First-principles data

Formula & Symmetry & Case & Method & Remark & Result & expt. \\
\hline
cubic rhenium trioxide & No. 221 & - & rev-vdW-DF2 & - & mean Fermi velocity 8.292 10⁵ m/s & - \\
Cs7Mn2F11 & I4/mmm & - & r2SCAN+U & - & density 4.71 g/cm³; energy above competing phases 2 meV/atom & - \\
AuAlGeSe4 & I-4 & - & HSE06 & - & theoretical band gap 1.95 eV & - \\
rhombohedral Zr$_{14}$OsSb & No. 166 & - & r²SCAN & the magnetic order is undecided & largest atomic moment 0.32 μB; magnetisation 0.00 T; size of the spin polarisation at Fermi level 0.0 %; lead of parallel spins over the best other order -0.6 meV per magnetic atom & - \\
orthorhombic rubidium hydroxide & No. 36 & - & r2SCAN+rVV10 & - & volume 15.3 Å³ per atom & - \\
cubic Rb$_{4}$Cl$_{3}$F & No. 221 & - & GGA-PBEsol & - & elastic Debye temperature 182.1 K & - \\
B2 cesium bromide & - & - & GW (G0W0 from PBE) & - & theoretical band gap 6.67 eV & band gap 7.3 eV \\
rhombohedral CaPb$_{2}$WO$_{6}$ & No. 146 & - & G0W0 with spin-orbit coupling & - & theoretical band gap 3.71 eV & - \\
tetragonal AlCoCu$_{2}$ & No. 99 & - & GGA-PBEsol & - & density 7.706 g/cm³; mean distance to the nearest neighbour 2.424 Å; lattice constant a 2.906 Å; lattice constant c 5.436 Å; mean distance from the Al site to its 14 nearest neighbours 2.630 Å & - \\
NaTi2O4 & Fd-3m & double counting: fixed, kelvin: 600 & PBEsol+DMFT at 600 K with a fixed double counting, paramagnetic & - & paramagnet's gap by DMFT 0.0 eV; mass enhancement by DMFT 1.4; electronic heat capacity coefficient γ by DMFT, per formula unit 12.8 mJ/(mol K²); paramagnet's largest lasting local moment along one axis by DMFT 0.2 μB; largest instantaneous local moment along one axis by DMFT 1.28 μB & - \\
Ba2IrO4 & I4/mmm & - & r2SCAN+rVV10 & - & density 8.29 g/cm³; energy above competing phases 1 meV/atom; cohesive energy 5.54 eV/atom; states at Fermi level 0.39 per eV per atom & - \\
monoclinic LaTaO$_{2}$F$_{4}$ & No. 11 & - & r2SCAN+rVV10 & - & volume 13.8 Å³ per atom & - \\
tetragonal manganese ferrite & No. 122 & - & r2SCAN+U & - & largest atomic moment 4.01 μB; magnetisation 0.00 T; lead of parallel spins over the best other order -257.6 meV per magnetic atom & MnFe2O4 (spinel, Fd-3m): ordered moment 4.6 μB (powder, for Mn, 4.2 K, mean over tetrahedral A site, about 81% Mn, rest Fe, neutron diffraction), saturation magnetisation 0.5 T (saturation) \\
NbSe2 & - & sheet, two layers, parallel, Se over Se & LDA & - & density of states within about 0.2 eV of the Fermi level 0.880 states/eV per atom & - \\
Cs3Au2N3 & C2/m & start: r²SCAN & GW (G0W0 from r2SCAN) & - & theoretical band gap 3.20 eV & - \\
trigonal Ga$_{2}$InP$_{3}$ & No. 156 & - & GGA-PBEsol & - & bulk modulus 77 GPa & - \\
rhombohedral KLaO$_{2}$ & No. 166 & - & rSCAN & - & volume 18.5 Å³ per atom & volume 18.49 Å³/atom (diffraction) \\
rock-salt BaS & Fm-3m & - & r²SCAN & - & volume 33.1 Å³ per atom & volume 32.58 Å³/atom (diffraction) \\
trigonal Ga$_{3}$As$_{2}$Sb & No. 156 & - & PBE0 & - & theoretical band gap 0.70 eV & - \\
trigonal MoSeTe & No. 164 & - & vdW-DF-cx & - & volume 23.0 Å³ per atom & - \\
orthorhombic PdZn$_{2}$ & No. 62 & wavelength: 633, thickness: 10 & r²SCAN & - & least plasma energy over polarisations 5.14 eV; ratio of the second-greatest to the greatest of the three principal plasma energies 0.70; reflectance at 633 nm 73 %; plasmonic quality −ε1/ε2 at 633 nm 0.65; lightness L* 88; redness a* -3 & - \\
cubic UOs$_{2}$ & No. 227 & - & r²SCAN & - & density 19.30 g/cm³; cohesive energy 7.37 eV/atom; states at Fermi level 1.27 per eV per atom & density 19.42 g/cm³ (MgCu2 type (C15), 297 K, X-ray powder diffraction) \\
tetragonal K$_{2}$V$_{2}$O$_{5}$ & No. 123 & - & r2SCAN+U & - & density 3.70 g/cm³; energy above competing phases 229 meV/atom; states at Fermi level 0.24 per eV per atom & - \\
trigonal calcium metatantalate & No. 162 & - & PET-OMAD-S (machine-learned potential) & - & volume 13.2 Å³ per atom & CaTa2O6 (Pnma): volume 12.41 Å³/atom (diffraction) \\